First-principles data

PBEsol gives CrHfC2 in I4_1/amd, no. 141 a ΔEf of -0.27 eV atom⁻¹. r2SCAN+U gives La2NiInO6 in P21/c a ΔEf of -2.63 eV atom⁻¹. r2SCAN gives Y2Ru3Ir in R-3m, no. 166 a ΔEf of -0.46 eV atom⁻¹. LDA gives Rh2PtSn in P4/mmm, no. 123 (remark: doubtful: it includes the strain energy of another functional's geometry) a ΔEf of -0.31 eV atom⁻¹. r2SCAN predicts that URhGa5 in P4/mmm, no. 123 has a ΔEf of -0.55 eV atom⁻¹. r2SCANh predicts that NaCl-type ThN has a ΔEf of -1.74 eV atom⁻¹. Experiment gives it a formation enthalpy of -391.2 kJ/mol, or -2.027 eV/atom (298.15 K, National Bureau of Standards selected value). r2SCAN gives Mg7Si8O22(O2) in C2/m a ΔEf of -2.94 eV atom⁻¹. r2SCAN+U gives NaFeTi3O8 in Cm, no. 8 a ΔEf of -2.86 eV atom⁻¹. r2SCAN predicts that Rb5GdCr4O16 in P2/m, no. 10 has a ΔEf of -2.26 eV atom⁻¹. r2SCAN gives Ni6Zn5Al in P2/m, no. 10 a ΔEf of -0.33 eV atom⁻¹. r2SCAN+rVV10 gives RuAs3O7 in Cmcm a ΔEf of -1.09 eV atom⁻¹. PBEsol gives Ba4Tl3InBi4 in Cm a ΔEf of -0.61 eV atom⁻¹. PET-OMat-S (machine-learned potential) gives K2SnBrI3 in I4mm, no. 107 a ΔEf of -1.20 eV atom⁻¹. HSE06 gives YScSe2 in R3m, no. 160 a ΔEf of -1.88 eV atom⁻¹. HSE06 predicts that MnPtBr6 in R-3, no. 148 has a ΔEf of -0.67 eV atom⁻¹. HSE06 gives BaNb2F6 in P-31m a ΔEf of -2.90 eV atom⁻¹. PET-MAD-S 1.6 (machine-learned potential) predicts that BeHgSi2N4 in C222 has a ΔEf of 0.32 eV atom⁻¹. LDA predicts that Ga3AlP2Bi2 in R3m, no. 160 has a ΔEf of -0.10 eV atom⁻¹. r2SCAN gives KMg4As3 in P4/mmm, no. 123 a ΔEf of -0.79 eV atom⁻¹. r2SCAN predicts that Ti2MoCr in F-43m has a ΔEf of 0.12 eV atom⁻¹. PBEsol gives Cu2HgGeS2Te2 in Fmm2, no. 42 a ΔEf of -0.17 eV atom⁻¹. r2SCAN+rVV10 predicts that PdHfF8 in C2/m, no. 12 has a ΔEf of -2.60 eV atom⁻¹. LDA gives TaCoNiAl in F-43m, no. 216 (1 + 1 superlattice) a ΔEf of -0.48 eV atom⁻¹. AM05 gives BaMg2Cd3 in P4/mmm, no. 123 (remark: doubtful: it includes the strain energy of another functional's geometry) a ΔEf of -0.16 eV atom⁻¹. TM predicts that Mg3TaNb2N6 in C2/m, no. 12 (remark: doubtful: it includes the strain energy of another functional's geometry) has a ΔEf of -1.16 eV atom⁻¹. r2SCAN gives Sc2Ni12Si7 in P-3 a ΔEf of -0.65 eV atom⁻¹. r2SCAN gives SrCuAl2Si in I4mm, no. 107 a ΔEf of -0.41 eV atom⁻¹. r2SCAN+rVV10 predicts that TiAuP in I4/mmm, no. 139 has a ΔEf of -0.53 eV atom⁻¹. r2SCAN gives MnRh2Ga in Fm-3m, no. 225 a ΔEf of -0.69 eV atom⁻¹. LDA gives PbGeSi4 in Cm, no. 8 a ΔEf of 0.14 eV atom⁻¹. r2SCAN predicts that CaSO4 in I41/amd has a ΔEf of -2.38 eV atom⁻¹. Experimentally, CaSO4 (Cmcm) has a formation enthalpy of -1432.7 kJ/mol (298 K). r2SCAN gives Na3Cd2SbO6 in C2/m a ΔEf of -1.67 eV atom⁻¹.